DFT results

r²SCAN gives tetragonal LaC2 [I4/mmm] an incompressibility of 97 GPa. Experimentally, it has a bulk modulus of 76.3 GPa (tetragonal CaC2-type, 300 K, synchrotron powder XRD in diamond anvil cell).